Compound; Symmetry; System; experimental value; Method; Remark; Result
Rb2AgPdF6; Fm-3m; -; -; r2SCAN; -; "real relative permittivity (n² − k²) at 633 nm 3.1; imaginary part of the relative permittivity at 633 nm 0.49"
Sr2RuO5; Pnma; (101) surface, ending in 2 O over Sr, O and Sr2RuO3; -; r2SCAN; -; mean in-plane tensile surface stress 0.4 N/m
NaTaO3 (001) (orthorhombic perovskite type) with a Cu (001) overlayer; -; -; -; r²SCAN+rVV10 with HSE06 band edges; -; ΦBn 0.17 eV
Cu2PtSi; Imm2; -; -; r2SCAN; -; "free-carrier plasma frequency 5.88 eV; root-mean-square Fermi velocity 6.66 ×10⁵ m/s; ρ0λ product 10.1 ×10⁻¹⁶ Ω m²; minimum unscreened plasma frequency 5.76 eV; max. plasma freq. 6.03 eV; ρ0λ along the best axis 9.89 ×10⁻¹⁶ Ω m²"
amorphous 64SnO2-16.3Ga2O3-19.8ZnO (mol%); -; -; -; r2SCAN; a learned potential made the glass; DC dielectric constant 14.456
Mn2ZrSnO6; R3; -; -; r²SCAN+U; -; "phonon cutoff frequency 723 cm-1; highest LO phonon frequency at Γ 723 cm-1; centroid of the phonon DOS 329 cm-1; Debye temperature ΘD based on the mean phonon frequency ⟨ω⟩ 632 K; largest phonon DOS gap 84 cm-1; zero-point energy (ZPE) 61.3 meV atom⁻¹"
CaCuZnMnSe4; Pm; -; -; r2SCAN; -; "D_calc 4.80 g/cm^3; energy above the convex hull of competing phases 87 meV atom⁻¹; cohesive energy 3.60 eV atom⁻¹"
Rb2U2SnSe6; C2/m; -; -; r²SCAN+rVV10; -; "abs(m_spin) on U (SOC) 1.90 μB; total spin moment (SOC included) 3.77 μB per formula unit"
CoMoCu; P4/nmm; -; -; PET-OMat-S (machine-learned potential); -; lowest optical-branch frequency at the BZ center (negative for an imaginary mode) 83.72 cm-1
WPdPt; Cmcm; +3.6% biaxial strain in the (100) plane, other dimensions held; -; r2SCAN; -; lowest optical-branch frequency at the BZ center (negative for an imaginary mode) 67.47 cm-1
C13H12ClN3O3S; P-1; -; -; HSE06; -; calculated band gap Eg 4.17 eV
Ga- or In-site Cd at the In0.5Ga0.5As-on-InP(001) interface; -; 1.43×10¹⁴ per cm²; -; r2SCAN; -; "dopant energy on the In sublattice deep inside InP, relative to the primary interface site 0.22 eV; E(In site, 7th InP atomic layer) − E(main interface site) 0.21 eV; E_rel (replacing In, InP atomic layer 3, ref. main interface site) 0.12 eV; impurity energy on the In sublattice in the first atomic plane of InP, referenced to the principal interfacial site 0.03 eV; energy for In-site substitution in the second In0.5Ga0.5As atomic layer with respect to the main interfacial site 0.05 eV; energy for Ga-site substitution in the second In0.5Ga0.5As atomic layer with respect to the main interfacial site 0.00 eV"
NiAlSi; F-43m; -; -; linear response in PBEsol; -; electron-phonon coupling constant 0.35
GdMnGe2O7; Cmme; -; -; r²SCAN+U; -; "shear modulus G 72 GPa; elastic modulus (E) 186 GPa"
Pb6CdTeO10 (011) surface; C222_1; top layer O (out of CdO), then 2 Pb (out of Pb2O2), 2 O (out of Pb2O2), PbO, Cd (out of CdO) and O; -; r2SCAN; -; "height of occupied surface states above the valence-band maximum (VBM) 0.11 eV; mean in-plane tensile surface stress 0.3 N/m"
c-boron phosphide; -; -; thermal conductivity 350 W/(m K) (300 K); Boltzmann equation in r²SCAN; -; "relative coherence contribution to the lattice thermal conductivity at room temperature (BTE, r2SCAN) 0.00 %; max-to-min anisotropy ratio of the phonon thermal conductivity at room temperature from r²SCAN BTE calculations 1.00; lattice thermal conductivity along the least conductive direction at room temperature (BTE, r2SCAN) 469.91 W/(m·K); mean phonon Γ/ω at room temperature (r2SCAN BTE) 0.10 %; avg. lattice thermal conductivity (LTC) at room temperature with the r2SCAN meta-GGA 469.91 W/(m·K)"
Ca3Pt7Ga2; R-3m; -; -; r2SCAN; -; "shortest Pt–Ga bond length 2.52 angstrom; shortest Pt–Pt bond length 2.72 angstrom; shortest Ca–Pt bond length 3.16 angstrom; shortest Ca–Ga bond length 3.19 angstrom"
ZrNiSi4; R-3m; -; -; MS0; doubtful: the average over energy may be far from the value at the Fermi level itself, and can even change the other way; electronic density of states near the Fermi level (within about 0.2 eV) 0.245 states/eV per atom
LiScO2 (lithium scandate); I4_1/amd; -; -; r2SCAN; -; calculated Eg^dir 4.54 eV
Rb2SiSe4; C2/m; -; -; r²SCAN+rVV10; -; energy separation ΔE to the next valence band 0.05 eV
Pd2Si (palladium silicide); P31m; palladium-site calcium (CaPd) (4-fold site), 1 in 18; -; HSE06; -; electronic density of states near the Fermi level (within about 0.4 eV) 0.198 states/eV per atom
LiPaNSe; R-3m; -; -; r²SCAN shifted to the HSE06 gap; -; "refractive index for 589 nm light polarised normal to the c axis 1.97; refractive index along the c axis at 589 nm 2.75"
SrCaMgAsP; Cmc2_1; -; -; r²SCAN+rVV10; -; energy separation ΔE to the next valence band 0.18 eV
MgO2H2 (0001)/ZnO (10-10) interface; -; -; -; r²SCAN+rVV10; -; "work of interfacial separation 0.969 J/m^2; shortest distance across the interface 1.72 angstrom; dipole-induced potential shift at the interface -3.42 eV"